DFT results

Ba2AgInTe5 in Cmc21, No. 36; HSE06 hybrid DFT; theoretical VBM–CBM gap 0.99 eV
AgSeS5 in P-1, No. 2; HSE06 hybrid DFT; theoretical VBM–CBM gap 0.93 eV
BaInAlTe4 in P4/nbm, No. 125; HSE06 hybrid DFT; theoretical VBM–CBM gap 1.66 eV
Sc2Al3SiGe in P1, No. 1; DFT (PBEsol); theoretical VBM–CBM gap 0.00 eV
Hf21Te6Se8 in Imm2, No. 44, spin-restricted; r2SCAN+rVV10; theoretical VBM–CBM gap 0.00 eV
Cs8Pb7HgBr24 in P-1, No. 2; DD-RSH-CAM with spin-orbit coupling; theoretical VBM–CBM gap 2.04 eV
nickel orthotellurate in R3, No. 146, structure optimized with r2SCAN+U; r2SCAN with its own U and V; theoretical VBM–CBM gap 2.80 eV; vs measured: optical gap = 2.6 eV (roughly, the onset of strong interband transitions, at 4.2 and 300 K, from optical transmittance, on a single crystal)
h-barium titanate; HSE06 hybrid DFT; theoretical VBM–CBM gap 3.36 eV; vs measured: BaTiO3 (P4mm): band gap = 3.3 eV (n-type)
ZnNi5 in Cmmm; r2SCAN meta-GGA; theoretical VBM–CBM gap 0.00 eV
La3SbO7 in Cmcm, No. 63; HSE06 hybrid DFT; theoretical VBM–CBM gap 4.53 eV
Cs2TiSe3 in C2/m, No. 12; HSE06 hybrid DFT; theoretical VBM–CBM gap 2.09 eV
GeSe0.5S1.5 in Fdd2, No. 43, random solid solution; HSE06 hybrid DFT; theoretical VBM–CBM gap 3.03 eV
Hf2SnGeO8 in Pmmm, No. 47; r2SCAN meta-GGA; theoretical VBM–CBM gap 2.63 eV
Cd3Hg3Se2Te4 in Cm, -1.2% uniaxial strain along [010]; r2SCAN meta-GGA; theoretical VBM–CBM gap 0.18 eV
HgTl2S in R3m, No. 160; r2SCAN+rVV10; theoretical VBM–CBM gap 0.00 eV
inverse spinel zinc orthostannate in Imma, No. 74; r2SCANh; theoretical VBM–CBM gap 2.57 eV